At the r2SCAN shifted to the HSE06 gap level, RbCuInF6 (Imma, No. 74) shows a refractive index at 589 nm for light polarized along a of 1.46, a real part of the refractive index for E ∥ b at 589 nm of 1.41 and a refractive index at 589 nm for light polarized along c of 1.41.
According to r2SCAN+rVV10 shifted to the HSE06 gap, CsGaUS4 (P21/m, No. 11) has a RI (λ = 589 nm, ⊥ ab plane) of 2.28, a refractive index at 589 nm for light polarized along a of 2.44 and a real part of the refractive index for E ∥ b at 589 nm of 2.50.
According to r2SCAN+U+rVV10 shifted to the HSE06 gap, Ni(OH)F (R3m) has an ordinary index no at 589 nm (E ⊥ c) of 1.63 and a refractive index at 589 nm for light polarized along c of 1.61.
According to r2SCAN+rVV10 shifted to the HSE06 gap, (NH4)2Zn2P6O18·8H2O (P-1, No. 2) has a refractive index n at 44° from [010] (λ = 589 nm) of 1.52, a n (λ = 589 nm, E at 28° to c) of 1.54 and a real part of the refractive index at 589 nm with the electric field 25° off the a axis of 1.56.
According to r2SCAN shifted to the HSE06 gap, K2IrBr2F4 (C2/m, No. 12) has a real part of the refractive index for E ∥ b at 589 nm of 1.62, a n (λ = 589 nm, E at 17° to c) of 1.62 and a real part of the refractive index at 589 nm with the electric field 52° off the a axis of 1.93.
According to r2SCAN+rVV10 shifted to the HSE06 gap, NaSb2 (C2/m) has a n (λ = 589 nm, E at 7° to c) of 3.79, a refractive index n for 589 nm light polarised nearly normal to the b–c plane of 4.63 and a real part of the refractive index for E ∥ b at 589 nm of 5.15.
At the r2SCAN+U shifted to the HSE06 gap level, Ba2Ac2Mn4O11 (Cmmm, No. 65) shows a refractive index at 589 nm for light polarized along a of 2.67, a real part of the refractive index for E ∥ b at 589 nm of 2.52 and a refractive index at 589 nm for light polarized along c of 2.71.
According to r2SCAN+rVV10 shifted to the HSE06 gap, PtTeSe4 (C2/m, No. 12) has a real part of the refractive index at 589 nm with the electric field 23° off the a axis of 4.73, a real part of the refractive index for E ∥ b at 589 nm of 5.36 and a n (λ = 589 nm, E at 12° to c) of 5.28.
At the r2SCAN shifted to the HSE06 gap level, 2H-AuAlO2 shows an ordinary index no at 589 nm (E ⊥ c) of 3.27 and a refractive index at 589 nm for light polarized along c of 2.39.
At the r²SCAN level, Ba2Sc2Sn2O (I4/mmm, No. 139) (remark: doubtful) shows a refractive index at a wavelength of 589 nm of 3.146.
At the r2SCAN+rVV10 shifted to the HSE06 gap level, KBrCl (C2/m, No. 12) shows a n (λ = 589 nm, E at 19° to c) of 1.56, a real part of the refractive index for E ∥ b at 589 nm of 1.56 and a real part of the refractive index at 589 nm with the electric field 17° off the a axis of 2.56.
At the r2SCAN+rVV10 shifted to the HSE06 gap level, Ba2OS (Cmc21, No. 36) shows a refractive index at 589 nm for light polarized along a of 2.07, a real part of the refractive index for E ∥ b at 589 nm of 2.09 and a refractive index at 589 nm for light polarized along c of 2.05.
At the r2SCAN+U shifted to the HSE06 gap level, LiAgUBr6 (Pnn2, No. 34) shows a refractive index at 589 nm for light polarized along a of 2.03, a real part of the refractive index for E ∥ b at 589 nm of 2.03 and a refractive index at 589 nm for light polarized along c of 2.05.
At the r2SCAN shifted to the HSE06 gap level, Pb2B2O5 (P1, No. 1) shows a real part of the refractive index at 589 nm with the electric field 25° off the a axis of 2.07, a n (λ = 589 nm, E at 27° to c) of 2.10 and a refractive index n at 50° from [010] (λ = 589 nm) of 2.12.
According to r2SCAN+rVV10 shifted to the HSE06 gap, GaSBr (Pmn21) has a refractive index at 589 nm for light polarized along a of 2.20, a real part of the refractive index for E ∥ b at 589 nm of 2.22 and a refractive index at 589 nm for light polarized along c of 2.23.
According to r2SCAN shifted to the HSE06 gap, NiGeS (Pca21, No. 29) has a refractive index at 589 nm for light polarized along a of 5.33, a real part of the refractive index for E ∥ b at 589 nm of 6.10 and a refractive index at 589 nm for light polarized along c of 5.44.
At the r2SCAN+rVV10 shifted to the HSE06 gap level, C6H16Cl2GeP2 (C2/c, No. 15) shows a real part of the refractive index for E ∥ b at 589 nm of 1.84, a real part of the refractive index at 589 nm with the electric field 33° off the a axis of 1.86 and a n (λ = 589 nm, E at 54° to c) of 1.93.
At the r2SCAN shifted to the HSE06 gap level, Li4CrVTe2O12 (P1, No. 1) shows a refractive index n at 21° from [010] (λ = 589 nm) of 2.40, a real part of the refractive index at 589 nm with the electric field 18° off the a axis of 2.43 and a n (λ = 589 nm, E at 28° to c) of 2.64.
At the r2SCAN+rVV10 shifted to the HSE06 gap level, KCaAlTe3 (Cmcm, No. 63) shows a refractive index at 589 nm for light polarized along a of 2.55, a real part of the refractive index for E ∥ b at 589 nm of 2.49 and a refractive index at 589 nm for light polarized along c of 2.56.
At the r2SCAN+rVV10 shifted to the HSE06 gap level, Y(OH)2Cl (P21/m) shows a refractive index n for 589 nm light polarised nearly normal to the b–c plane of 1.79, a real part of the refractive index for E ∥ b at 589 nm of 1.84 and a n (λ = 589 nm, E at 6° to c) of 1.85.
In experiments on BaMg(CO3)2 (R-3c), the refractive index is 1.694 (at 589 nm, in the basal plane, 298 K, immersion) and the refractive index is 1.519 (at 589 nm, along c, 298 K, immersion). According to r2SCAN shifted to the HSE06 gap, norsethite barium magnesium carbonate (R-3c, No. 167) has an ordinary index no at 589 nm (E ⊥ c) of 1.71 and a refractive index at 589 nm for light polarized along c of 1.54.
At the r2SCAN shifted to the HSE06 gap level, La2ONCl (C2/m, No. 12) shows a n (λ = 589 nm, E at 13° to c) of 2.07, a real part of the refractive index for E ∥ b at 589 nm of 2.21 and a real part of the refractive index at 589 nm with the electric field 52° off the a axis of 2.25.
According to r2SCAN shifted to the HSE06 gap+SOC, Sr2CaBi2 (Ibam, No. 72) has a refractive index at 589 nm for light polarized along a of 3.87, a real part of the refractive index for E ∥ b at 589 nm of 3.59 and a refractive index at 589 nm for light polarized along c of 3.29.
At the r2SCAN shifted to the HSE06 gap level, Yb(IO3)3 (P21/c, No. 14) shows a real part of the refractive index for E ∥ b at 589 nm of 1.84, a n (λ = 589 nm, E at 11° to c) of 1.86 and a real part of the refractive index at 589 nm with the electric field 36° off the a axis of 1.92.